DFT results

With DFT (r2SCAN), we obtain for GaSiAsP2 (space group Pnma, orthorhombic) a theoretical band-gap energy of 0.49 eV.

With DFT (r2SCAN), we obtain for OsNbTa (space group I4mm, tetragonal) a total magnetic moment per atom of 0.00 Bohr magnetons per atom.

With DFT (r2SCAN), we obtain for ordered Na0.125Li0.875 (space group Fm-3m, cubic) a total magnetic moment per atom of 0.00 Bohr magnetons per atom.

With DFT (r2SCAN), we obtain for Mn2NaHS2 (space group I4mm, tetragonal) a ρ of 3.00 g cm⁻³ and a cohesive energy per atom of 3.46 eV/atom.

With DFT (PBEsol), we obtain for the (100) surface of cassiterite (SnO2) (11.9 Å thick film) an E_vac − E_VBM of 8.05 eV. As measured, SnO2 (rutile, P42/mnm) has a surface ionisation energy of 8.5 eV.

With LDA against the same structure, we obtain for cotunnite HfO2 (compare: structure) a LDA energy above the lower-energy polymorph in the trial report of 67 meV atom⁻¹.

With r²SCAN+rVV10, we obtain for PdPtTe2 (space group R3m) a formation enthalpy of -0.32 eV/atom.

With r²SCAN+rVV10, we obtain for HC(NH2)2SnBr3 (space group Amm2) a total magnetic moment per atom of 0.00 Bohr magnetons per atom.

With DFT (PBEsol), we obtain for Ir2RhPt (space group P4mm) a volume per atom of 14.2 Å3/atom.

Calculations on Tl7Pd3 (space group P63mc, hexagonal) with DFT (r2SCAN) yield a formation enthalpy of -0.09 eV/atom.

Calculations on cubic BaF2 (space group Fm-3m, cubic) (2 GPa) with DFT (PBEsol) yield a lowest optical phonon frequency at Γ (imaginary shown as negative) of 197.7 1/cm, a κ_l,avg (300 K) of 10.15 W/(m K) and an orientation-averaged phonon thermal conductivity at 300 K for isotopically pure material of 10.19 W/(m K). In the lab, BaF2 (fluorite, Fm-3m) at ambient pressure shows a thermal conductivity of 12 W/(m K) (300 K).

With DFT (r2SCAN), we obtain for LiB4CN3 (space group Cmcm, orthorhombic) a modulus of rigidity of 83 GPa and a Young's modulus E of 202 GPa.